Formula; Symmetry; Case; Theory; Remark; Result; experimental value
V6RuGe; Pm-3; -; r2SCAN meta-GGA; -; "interband contribution to ε2 at 0.5 eV 118; interband contribution to ε2 at 0.75 eV 71; interband contribution to ε2 at 1 eV 64; interband contribution to ε2 at 1.25 eV 62; interband contribution to ε2 at 1.5 eV 48; interband contribution to ε2 at 2 eV 29"; -
Mn₂Ni₃Zn; P4/mmm; -; r2SCAN meta-GGA; -; site-resolved magnetic moment (Mn) 3.72 μB; -
ordered Sr₀.₂Ca₀.₈Te; I4/mmm; temperature: 300 K; r2SCAN+rVV10; -; "lattice thermal conductivity 7.8 W/m-K; monoisotopic lattice thermal conductivity 8.0 W/m-K; lattice thermal conductivity including grain-boundary scattering (100 nm grains) 4.3 W/m-K; thermal diffusivity α (lattice only) 6.4 mm²/s; CV/V 1.22 MJ/(m³ K); specific-heat-weighted anharmonic phonon linewidth in percent of frequency 1.4"; -
Hf₂N₂S; Immm; temperature: 600 K; r2SCAN meta-GGA; -; "ω at 50% κph accumulation 64 1/cm; ω at 90% κph accumulation 481 1/cm"; -
Ge₂SrZn₂; P4/nmm; -; r2SCAN meta-GGA; -; computed bandgap energy 0.0 eV; Ge2SrZn2 (I4/mmm): band gap = 0 eV (metallic, no gap)
As₂Ni₂Sm; P4/nmm; -; r2SCAN meta-GGA; -; "bare Drude plasma energy 3.99 eV; lowest of the three principal unscreened plasma energies 3.24 eV; lowest plasmon frequency 17.84 eV; solar absorptance of an opaque sample 45 %; luminous transmittance of a 10 nm thick film 26 %; hyperbolic spectral bandwidth Δ(ħω) 0.00 eV"; -
B₂Ir₅MnZn₂; P4/mbm; -; r2SCAN meta-GGA; -; absolute local spin moment on Mn including SOC 3.38 μB; -
C₆H₆CdINO₃; P1̄; holes; r2SCAN with spin–orbit coupling; The holes are so heavy that they may hop rather than move in bands, which the calculation assumes; "Seebeck coefficient at 600 K and a carrier concentration of 1e+18 cm⁻³ 747 μV/K; Seebeck coefficient at 600 K and a carrier concentration of 1e+19 cm⁻³ 548 μV/K; Seebeck coefficient at 600 K and a carrier concentration of 1e+20 cm⁻³ 349 μV/K; Seebeck coefficient at 600 K and a carrier concentration of 1e+21 cm⁻³ 142 μV/K"; -
KCa4Sb3; P4/mmm; -; r2SCAN meta-GGA; -; cell volume per atom 40 Å³ per atom; -
YInTe2; R3m; -; r2SCAN+rVV10; -; "closest Y–Te contact distance 3.08 Å; closest In–Te contact distance 3.39 Å"; -
CrFePd₁₄; P4/mmm; -; r2SCAN meta-GGA; -; "resistivity–mean free path product along the worst axis 10.8 ×10⁻¹⁶ Ω m²; spin polarization P of the electric current 2 %"; -
DyGaPd₂; Pnma; -; r2SCAN meta-GGA; -; "interband contribution to ε2 at 3 eV 12; interband contribution to ε2 at 5 eV 5.6"; -
Pb2SSe; I41/amd; at 3 GPa; DFT-LDA; -; cell volume per atom 26 Å³ per atom; -
Ca₄In₂Mg₃; P3̄m1; -; r2SCAN meta-GGA; -; electronic density of states at the Fermi level N(EF) 0.62 per eV per atom; -
Cl₂Cu₃O₆Se₂; P1̄; -; HSE06 hybrid DFT; -; computed min. direct gap 3.17 eV; -
Ta2CrFe; Cmcm; -; r2SCAN meta-GGA; -; "bare Drude plasma energy 2.65 eV; lowest of the three principal unscreened plasma energies 2.42 eV; lowest plasmon frequency 20.95 eV; solar absorptance of an opaque sample 39 %; luminous transmittance of a 10 nm thick film 15 %; hyperbolic spectral bandwidth Δ(ħω) 0.00 eV"; -
Br₆In₂MgSn; R3; -; r2SCAN+rVV10 shifted to the HSE06 gap; -; "photon energy hν at the 1 per micron onset of direct absorption 3.44 eV; computed absorption onset energy minus bandgap 0.09 eV; photon energy hν at the 10 per micron onset of direct absorption 3.66 eV; absorption coefficient at 589 nm from direct transitions 0.00 per μm; theoretical maximum power conversion efficiency of a 0.5 μm thick solar cell from direct absorption 1.5 %"; -
Au₃La₄Zn; Pmm2; -; r2SCAN meta-GGA; -; "log-log slope of magnetic moment versus volume -3.87; bulk modulus 62.0 GPa"; -
thortveitite (scandium pyrosilicate); -; Scᵢ; r2SCAN with HSE06 band edges; further charges may be stable; "unpaired electron count at charge +3 0.00; unpaired electron count at charge +2 1; unpaired electron count at charge +1 0.00"; -
Ag₂Pd₃Pt; P2₁/m; -; r2SCAN meta-GGA; -; "hyperbolic spectral bandwidth Δ(ħω) 0.00 eV; ⟨ε2^inter⟩ (800–2500 nm) 45"; -
aluminium oxide; Cmc2₁; (001) biaxial strain, ε = +1%; r2SCAN meta-GGA; -; "lowest Γ-point phonon frequency excluding acoustic modes (imaginary reported as negative) 170.5 1/cm; κl,avg (300 K) 37.30 W/m-K; κl,avg (300 K, no isotope scattering) 37.37 W/m-K"; unstrained Al2O3 (α, R-3c): thermal conductivity = 36 W/(m K) (300 K)
BiCa₂OSbSr₂; I4mm; -; DFT (PBEsol); -; computed bandgap energy 0.7 eV; -
In₆O₁₂Te; R3̄; V_Te, defect formation energy minimized over growth conditions; r2SCAN with HSE06 band edges; further charges may be stable; formation energy (EF = Eg/2) 7.82 eV; -
barium aluminum niobate; Fm3̄m; -; HSE06+BSE; -; "exciton binding energy (lowest direct state) 0.795 eV; n at 589 nm including e–h interaction 2.250"; -
film of In(101) on ScPO₄(100); -; -; r2SCAN+rVV10; this method failed a lab check: a work of adhesion's change between two substrates; "ideal work of separation 0.41 J m-2; metal–substrate work of adhesion Wa (not exceeding 2σ_metal) 0.41 J m-2; Young's contact angle 101 degrees"; -
YZrTe4; P2/m; -; r2SCAN+rVV10; -; "CIELAB lightness 69; CIELAB a* -2; yellowness (b*) 10; CIELAB chroma C* 11"; -
Y3Ni4Zn4; Immm; -; r2SCAN meta-GGA; -; "per-atom electron population of the occupied Y(4d) states 2.4; centroid of the occupied Y 4d PDOS (EF = 0) -2.40 eV; per-atom electron population of the occupied Ni(3d) states 9.0; centroid of the occupied Ni 3d PDOS (EF = 0) -1.76 eV; per-atom electron population of the occupied Zn(3d) states 9.9; centroid of the occupied Zn 3d PDOS (EF = 0) -7.33 eV"; -
ordered Hg₀.₂₅Zn₀.₇₅S; Pmn2₁; -; HSE06 hybrid DFT; -; total magnetic moment per atom 0.0 μ_B/atom; -
Mn3Te2Se2; C2/m; -; r2SCAN meta-GGA; -; "Mn 3d contribution to N(EF) in states per eV per Mn atom 0.28; Te 5s contribution to N(EF) in states per eV per Te atom 0.008; Te 5p contribution to N(EF) in states per eV per Te atom 0.65; Se 4p contribution to N(EF) in states per eV per Se atom 0.36"; -
LiBaCeCl6; P-31c; -; HSE06 hybrid DFT; -; computed bandgap energy 4.8 eV; -
BaF₆Mn₂; P3̄1m; (101̄0) surface plane, outermost layer 2 F, subsurface Mn, from the bulk band edges; HSE06 hybrid DFT; -; CBM depth below vacuum 1.7 eV; -
Sr3Sn2As4; P21/c; -; r2SCAN+rVV10; -; "G 28.7 GPa; modulus of elasticity 70.9 GPa; ν 0.23; ρ 5.01 g/cm^3; bulk modulus 44.4 GPa; universal anisotropy index (5G_V/GR + KV/KR − 6) 0.52"; -